Simulation summary

## ScZrFe4 (F-43m)
DFT (r2SCAN) results
calculated band gap: 0.0 eV

## Nb3VRh4In2 (Amm2)
hybrid DFT (HSE06) results
calculated band gap: 0.0 eV

## SrCa3Ti4O12 (Pm)
hybrid DFT (HSE06) results
calculated band gap: 3.9 eV

## C18Br6 (Fdd2), under 1.5 GPa
rVV10 results
calculated band gap: 1.3 eV

## Ag2GaBSe4 (I-4)
hybrid DFT (HSE06) results
calculated band gap: 1.9 eV

## Al4NP3 (P3m1)
hybrid DFT (HSE06) results
calculated band gap: 1.2 eV

## HfSn4S10 (C2/m)
evGW0@PBEsol results
calculated band gap: 1.8 eV

## Sn2SeO5 (P-42_1c), same cell size and shape as Sn2SO5
DFT (PBEsol) results
calculated band gap: 2.4 eV

## GaAl3BAs5 (R3m), (0001) biaxial strain, ε = -1.5%
DFT (PBEsol) results
calculated band gap: 0.3 eV

## ZrAgGa (P-62m)
DFT (r2SCAN) results
calculated band gap: 0.0 eV

## ordered In0.75Ga0.25P (P-4m2)
GW (G0W0@HSE06) results
calculated band gap: 1.7 eV
measured: In0.75Ga0.25P (P63mc): band gap = 1.6 eV (nanostructure, 10 K, photoluminescence assigned to band-to-band emission)

## FrAuBr3 (I4/mmm)
hybrid DFT (HSE06) results
calculated band gap: 0.9 eV

## ordered Sn0.2Ge0.8Se0.8Te0.2 (R3m)
HISS results
calculated band gap: 0.5 eV

## CsTbCdSe3 (Cmcm), based on the r²SCAN-rVV10 crystal structure
DD-r²SCANH results
remark: 4f levels left out
calculated band gap: 3.7 eV
measured: band gap = 2.6 eV (single crystal, (001) face)

## Sn2Ta2O7 (Fd-3m)
hybrid DFT (HSE06) results
calculated band gap: 2.3 eV

## lanthanum copper oxytelluride (P4/nmm), structure from r2SCAN relaxation
r²SCAN with spin-orbit coupling results
calculated band gap: 1.3 eV
measured: band gap = 2.4 eV (powder, optical measurement)

## Li5ReN4 (Pmmn)
hybrid DFT (HSE06) results
calculated band gap: 4.1 eV

## KAgSO4 (P6_3)
hybrid DFT (HSE06) results
calculated band gap: 4.4 eV

## Ba4AsS3 (Pm-3m), ε_biax = +3.6% in the (111) plane, all other strains zero
DFT (PBEsol) results
calculated band gap: 0.0 eV

## CaY2Te2Se2 (P2/m)
hybrid DFT (HSE06) results
calculated band gap: 1.8 eV

## KInSe2 (C2/c), based on the r²SCAN-rVV10 crystal structure
r²SCAN with spin-orbit coupling results
calculated band gap: 2.0 eV
measured: KInSe2 (C2/c): optical gap = 2.71 eV (at an unstated temperature, from a Tauc plot of absorption, on a film)

## TiRu3O8 (Immm)
r²SCAN-L results
calculated band gap: 0.0 eV

## Hg7Cd8PtTe8S8 (P1)
hybrid DFT (HSE06) results
calculated band gap: 0.3 eV

## Ag2CuGeS4 (Pmn2_1)
hybrid DFT (HSE06) results
calculated band gap: 0.0 eV